r2SCAN run on BaIn4Sn2 (P42/mnm) finished: unscreened plasma energy of free electrons = 4.16 eV, least unscreened plasma energy over polarisations = 3.67 eV, lowest plasmon = 10.74 eV, plasmonic quality −ε1/ε2 at 633 nm = 0.76, sunlight absorbed by an opaque piece = 25 %, daylight through a 10 nm film = 16 %
r2SCAN run on TlCaRhF6 (Imma) finished: electron mass (along a) = 0.81 m_e, electron mass (along c) = 40 m_e
r²SCAN with HSE06 band edges run on Ba2Y(CO3)2F3 (Pbcn), Ba on Y's site (remark: further charges may be stable) finished: unpaired electrons (charge 0) = 1, unpaired electrons (charge -1) = 0.00
r²SCAN+rVV10 run on I4/mmm Mn2Au(001) on Fm-3m Co(100) finished: work of separation = 3.45 J/m², shortest distance across = 2.32 Å, contact potential = -0.55 eV
r2SCAN run on monoclinic BaAu11Zn (C2/m, #12) finished: unscreened plasma energy of free electrons = 4.94 eV, least unscreened plasma energy over polarisations = 4.52 eV, plasmonic quality −ε1/ε2 at 633 nm = 1.1, sunlight absorbed by an opaque piece = 32 %, daylight through a 10 nm film = 38 %, width of hyperbolic range = 0.00 eV
r2SCAN run on orthorhombic La5Pd (Cmmm, #65) finished: plasma frequency = 3.27 eV, rms Fermi velocity = 3.35 ×10⁵ m/s, resistivity times mean free path = 16.7 ×10⁻¹⁶ Ω m², lowest plasma frequency = 3.02 eV, highest plasma frequency = 3.59 eV, resistivity times mean free path along best axis = 14.0 ×10⁻¹⁶ Ω m²
SevenNet-l3i5 (machine-learned potential) run on delafossite copper aluminum dioxide (R-3m, #166) finished: volume = 10.2 Å³ per atom; vs measured: volume = 10.04 Å³/atom (diffraction)
r²SCAN+rVV10 run on Tl5I3Br2 (C2/m) finished: calculated least direct gap = 2.25 eV, calculated band gap with spin-orbit coupling = 1.91 eV
r2SCAN run on monoclinic Co6NiPd (C2/m, #12) finished: formation energy = 0.03 eV per atom
PBEsol+DMFT at 600 K with a fixed double counting, paramagnetic run on hexagonal Ti2ReAl3 (P63/mmc, #194), double counting: fixed, bands: pbesol, kelvin: 600 finished: paramagnet's gap by DMFT = 0.0 eV, mass enhancement by DMFT = 1.18, electronic heat capacity coefficient γ by DMFT, per formula unit = 10.1 mJ/(mol K²), lasting local moment by DMFT = 0.18 μB, instantaneous local moment by DMFT = 1.602 μB
r²SCAN+rVV10 run on AgNb2PS10 (C2/c) finished: calculated band gap = 1.55 eV
HSE06+SOC run on tetragonal Zn3BeTe4 (I-42m, #121), mobile holes (h⁺) finished: Seebeck coefficient at 300 K (doping 1e+18 per cm³) = 448 μV/K, Seebeck coefficient at 300 K (doping 1e+19 per cm³) = 256 μV/K, Seebeck coefficient at 300 K (doping 1e+20 per cm³) = 97 μV/K, Seebeck coefficient at 300 K (doping 1e+21 per cm³) = 28 μV/K
r²SCAN+U run on trigonal RbNpVBr6 (P-31c, #163) finished: energy above hull = 42 meV/atom, density = 4.14 g/cm³
r2SCAN run on Cd2OSe (Pnma) finished: mean phonon frequency = 176 cm-1, Debye temperature of the mean phonon frequency = 338 K, widest phonon gap = 95 cm-1, zero point energy = 32.7 meV/atom, isochoric specific heat at 298 K = 0.286 J/(g K)
G0W0 from r²SCAN run on corundum-type diindium trisulfide finished: least direct gap by G0W0 from r2SCAN = 1.75 eV, excess of the least direct gap over the band gap by G0W0 from r2SCAN = 0.23 eV; vs measured: In2S3 (β, tetragonal, spinel type, I41/amd): smallest direct gap = 2.03 eV
r²SCAN+U run on tetragonal BaAcFeO4 (I4mm, #107) finished: distance to the next valence band of its spin = 0.00 eV
r2SCAN run on monoclinic tantalum oxide phosphate (TaO(PO4)) (Cc, #9) finished: energy above hull = 20 meV/atom, cohesive energy = 6.44 eV/atom, density = 5.45 g/cm³, formation energy with spin-orbit coupling = -2.789 eV/atom
HSE06 run on TaCu2 (Immm), on the lattice of VCu2 finished: calculated band gap = 0.00 eV
r²SCAN+rVV10 run on tetragonal La4YSb5 (I4/m, #87) finished: electrons per atom (filled shells, La 5d) = 2.0, electrons per atom (filled shells, La 4f) = 0.2, band centre from the Fermi level (filled shells, La 4f) = -1.21 eV, electrons per atom (filled shells, Y 4d) = 1.8, electrons per atom (filled shells, Sb 5s) = 1.5, band centre from the Fermi level (filled shells, Sb 5s) = -8.56 eV
LDA run on full-Heusler MnCo2Ge, biaxial ε_∥ = +3%, (001) plane finished: volume = 11.2 Å³ per atom
HSE06 run on ScAsO4 (P21/c) finished: calculated smallest direct gap = 3.801 eV
r2SCAN run on ScZrRuAg (P4mm) finished: quadrupole coupling size (Zr) = 5.21 MHz, highest NQR line (Zr) = 1.56 MHz, field gradient Vzz (Ru) = 2.05 ×10²¹ V/m², field gradient's asymmetry (Ru) = 0.00, quadrupole coupling size (Ru) = 22.8 MHz, highest NQR line (Ru) = 6.84 MHz
r²SCAN+rVV10 run on trigonal Sc2S (P-3m1, #164) finished: density = 3.265 g/cm³, mean distance to the nearest neighbour = 2.721 Å, lattice constant a = 3.535 Å, lattice constant c = 17.20 Å, mean distance from the S site to its 6 nearest neighbours = 2.571 Å
r2SCAN run on triclinic Ca13Rh2 (P-1, #2) finished: plasma frequency = 2.67 eV, rms Fermi velocity = 3.43 ×10⁵ m/s, resistivity times mean free path = 25.7 ×10⁻¹⁶ Ω m², lowest plasma frequency = 2.49 eV, highest plasma frequency = 2.85 eV, resistivity times mean free path along best axis = 24.0 ×10⁻¹⁶ Ω m²
r2SCAN run on TbNiGa (Pnma) finished: resistivity times mean free path along worst axis = 22.8 ×10⁻¹⁶ Ω m²
r2SCAN run on tetragonal Pd5ZnSe (P4/mmm, #123) finished: highest mode slope = 3.8 cm-1/GPa, highest mode Gruneisen parameter = 2.64, least Gruneisen parameter of modes from 50 cm-1 = 1.9, bulk modulus = 152 GPa
r2SCAN run on monoclinic ZnH2P2O7 (C2/c, #15) finished: electrons per atom (filled shells, O 2p) = 5.1, band centre from the valence band top (filled shells, O 2p) = -2.83 eV
SOGGA11-X run on InHgGaF6 (P312) finished: calculated smallest direct gap = 4.009 eV, median energy of the optical transitions = 8.937 eV
r2SCAN run on tetragonal La3Ta2N5Se2 (I4/mmm, #139) finished: elastic constant (C11) = 272 GPa, elastic constant (C12) = 140 GPa, elastic constant (C13) = 63.5 GPa, elastic constant (C33) = 142 GPa, elastic constant (C44) = 58.9 GPa, elastic constant (C66) = 129 GPa
r2SCAN run on tetragonal La2IrPd3Sb4 (P-4m2, #115) finished: volume = 22.7 Å³ per atom
r2SCAN run on tetragonal AgAu5Zn4 (P4/mmm, #123) finished: states at the Fermi level per eV per atom of its element (Ag 4d) = 0.042, states at the Fermi level per eV per atom of its element (Au 5d) = 0.059, states at the Fermi level per eV per atom of its element (Zn 3d) = 0.005
r2SCAN run on tetragonal EuBi2O4Cl (P4/mmm, #123) finished: magnetic moment = 0.00 μB per atom